When PrCdSbO (P4/nmm) is calculated with DFT-r2SCAN, the volume is 22.9 Å³ per atom.
We ran DFT-PBEsol on monoclinic LaSr2SbO6 (No. 12) and found that its volume is 15.0 Å³ per atom.
We ran DFT-r2SCAN on Nb2InC (P-3m1) and found that its volume is 16.2 Å³ per atom.
We ran r²SCAN+U on Sr2CuWO6 (I4/mmm) and found that its volume is 12.5 Å³ per atom. In the lab, Sr2CuWO6 (I4/m) shows a volume of 12.32 Å³/atom (diffraction).
When hexagonal GaAu2Li2Ge (No. 187) is calculated with DFT-r2SCAN, the volume is 16.3 Å³ per atom.
When orthorhombic ZnCu6O4 (No. 23) is calculated with r²SCAN+U+rVV10, the volume is 12.2 Å³ per atom.
When tetragonal Bi2SnMg (No. 123) is calculated with DFT-PBEsol, the volume is 27.3 Å³ per atom.
We ran DFT-PBEsol on CdTe and found that its volume is 34.2 Å³ per atom. Experimentally, it has a volume of 34.01 Å³/atom (diffraction).
We ran r²SCAN+U+rVV10 on tetragonal Ni3CuO4 (No. 140) and found that its volume is 9.2 Å³ per atom.
When TlAg2UCl8 (P-1) is calculated with r²SCAN+U, the volume is 31.0 Å³ per atom.
When AgNbO(SeO3)2 (Cmcm) is calculated with r²SCAN+rVV10, the volume is 13.7 Å³ per atom. Experiment gives it a volume of 14.10 Å³/atom (293 K, diffraction).
When K8Co3O8 (C2/m) is calculated with r²SCAN+U, the volume is 20.5 Å³ per atom.
When tetragonal NbTaZr2Ge2 (No. 115) is calculated with HISS+SOC, the volume is 18.4 Å³ per atom.
When trigonal CuAgBr6 (No. 149) is calculated with DFT (LDA) (remark: doubtful: it relaxed to a cell whose proportions differ from the given one's by over 8%), the volume is 23.4 Å³ per atom.
When hexagonal Sc2PBi (No. 194) (P = 2 GPa) is calculated with HISS, the volume is 22.0 Å³ per atom.
We ran LDA+U on monoclinic VNbMgO2F8 (No. 8) (uniaxial strain ∥ [100]: +3.6%) and found that its volume is 13.6 Å³ per atom.